{"compound": "NiYGe2", "space_group": "Cmcm, No. 63", "method": "r2SCAN+rVV10", "volume [Å3/atom]": 17.4}
{"compound": "Sb2O3", "space_group": "P21/m", "system": "no spin", "method": "r2SCAN+rVV10", "volume [Å3/atom]": 20.2, "measured": "Sb2O3 (Fd-3m): volume 17.17 Å³/atom (diffraction)"}
{"compound": "RuB", "space_group": "P-6m2, No. 187", "system": "(11-20)-plane biaxial strain: +1.2%", "method": "rev-vdW-DF2", "volume [Å3/atom]": 10.4}
{"compound": "BeCdZn2TeSe3", "space_group": "Pm", "method": "SevenNet-0 (machine-learned potential)", "volume [Å3/atom]": 24.7}
{"compound": "ThInLiBr6", "space_group": "P-31c, No. 163", "method": "r2SCAN+rVV10", "volume [Å3/atom]": 34.4}
{"compound": "Sn4Cu4YLa", "space_group": "P4mm, No. 99", "method": "r2SCAN", "volume [Å3/atom]": 20.9}
{"compound": "AgMg3La", "space_group": "Pnma, No. 62", "method": "r2SCAN", "volume [Å3/atom]": 25.3}
{"compound": "BaPtAs", "space_group": "P213", "method": "r2SCAN+rVV10", "volume [Å3/atom]": 25.4}
{"compound": "CdZnSr4", "space_group": "Cmmm, No. 65", "method": "vdW-DF-C09", "volume [Å3/atom]": 34.6}
{"compound": "WC-type MoN", "space_group": "P-6m2", "method": "r2SCAN", "volume [Å3/atom]": 10.1, "measured": "MoN (P63mc): volume 10.01 Å³/atom (diffraction)"}
{"compound": "MoBiN3", "space_group": "Cmcm, No. 63", "system": "(001)-plane biaxial strain: -3%", "method": "HISS", "volume [Å3/atom]": 13.7}
{"compound": "TaInSe4", "space_group": "P2/c, No. 13", "method": "PBEsol", "volume [Å3/atom]": 24.1}
{"compound": "KLiReF6", "space_group": "P-31c", "method": "r2SCAN", "volume [Å3/atom]": 15.5}
{"compound": "AlGa3Ag4La2", "space_group": "P-4m2, No. 115", "method": "r2SCAN", "volume [Å3/atom]": 21.2}
{"compound": "HfCu4Al", "space_group": "F-43m", "method": "r2SCAN", "volume [Å3/atom]": 13.6}
{"compound": "Fe2Mg3O7", "space_group": "Cmc21, No. 36", "method": "r2SCAN+U", "volume [Å3/atom]": 9.8}
{"compound": "InNi2Ho4Ge4", "space_group": "C2/m, No. 12", "method": "r2SCAN", "volume [Å3/atom]": 19.4, "measured": "volume 19.50 Å³/atom (293 K, diffraction)"}
{"compound": "Na2CN2", "space_group": "C2/m, No. 12", "method": "r2SCAN", "volume [Å3/atom]": 12.7}
{"compound": "TaCs2SI5", "space_group": "I4mm, No. 107", "method": "r2SCAN+rVV10", "volume [Å3/atom]": 40.4}
{"compound": "hexagonal NiCoP", "space_group": "P-62m, No. 189", "method": "r2SCAN", "volume [Å3/atom]": 10.5}
{"compound": "Sn2RbBr5", "space_group": "I4/mcm, No. 140", "method": "LDA", "volume [Å3/atom]": 29.0}
{"compound": "BaAuP", "space_group": "P-6m2", "system": "+1% uniaxial strain along [0001]", "method": "PBEsol", "volume [Å3/atom]": 25.0}
{"compound": "CaY2Cu", "space_group": "P4/mmm", "method": "r2SCAN", "volume [Å3/atom]": 29.2}
{"compound": "TiMoGaC", "space_group": "P-3m1", "method": "r2SCAN", "volume [Å3/atom]": 13.4}